When SrPbO3 (Pnma) is measured, a = 5.952 Å (14 K, powder XRD, on the paper's own axes).
Task: estimate the optB86b-vdW result for orthorhombic strontium metaplumbate.
Answer: lattice parameter along the a axis 6.065 Å, lattice parameter b 8.390 Å and c-axis length 5.897 Å

Task: estimate the r2SCAN result for Zn2KPo2 in C2/m, no. 12.
Answer: mass per unit volume 5.34 g/cm^3, signed distance to the hull of all other phases (positive above) 94 meV per atom and cohesive energy of the solid 2.10 eV per atom

Measurements on unstrained KNbO3 (Amm2) find a volume of 12.94 Å³/atom (diffraction).
Q: What does PET-OMat-S+D3(BJ) (machine-learned potential) give for orthorhombic potassium metaniobate (-1.6% biaxial strain in the (010) plane)?
A: The average volume per atom is 13.1 Å³ per atom.

Task: estimate the r2SCAN result for ordered Ba0.5Ca1.5Ge in Pmc2_1, no. 26.
Answer: a-axis hole effective mass 0.34 m_0, hole effective mass along c 1.1 m_0 and b-axis hole effective mass 26 m_0